Computed values

## Au2Mg8Pd (C2/m, No. 12)
r2SCAN results
unscreened plasma energy of free electrons: 6.24 eV
least unscreened plasma energy over polarisations: 5.46 eV
lowest plasmon: 10.28 eV
plasmonic quality −ε1/ε2 at 633 nm: 0.94
sunlight absorbed by an opaque piece: 21 %
daylight through a 10 nm film: 25 %

## AuLa2Pt (P21/m, No. 11)
r2SCAN results
unscreened plasma energy of free electrons: 4.53 eV
least unscreened plasma energy over polarisations: 4.19 eV
lowest plasmon: 12.12 eV
plasmonic quality −ε1/ε2 at 633 nm: 0.51
sunlight absorbed by an opaque piece: 43 %
daylight through a 10 nm film: 46 %

## VSi2 (Fddd)
r2SCAN results
unscreened plasma energy of free electrons: 3.17 eV
least unscreened plasma energy over polarisations: 3.00 eV
lowest plasmon: 21.07 eV
sunlight absorbed by an opaque piece: 51 %
daylight through a 10 nm film: 21 %
width of hyperbolic range: 0.00 eV
experiment: VSi2 (P6222): plasma energy = 2.75 eV (Drude fit to optical constants)

## Fe2Rh (P4/mmm, No. 123)
r2SCAN results
unscreened plasma energy of free electrons: 4.90 eV
least unscreened plasma energy over polarisations: 4.80 eV
lowest plasmon: 8.75 eV
sunlight absorbed by an opaque piece: 39 %
daylight through a 10 nm film: 15 %
width of hyperbolic range: 0.00 eV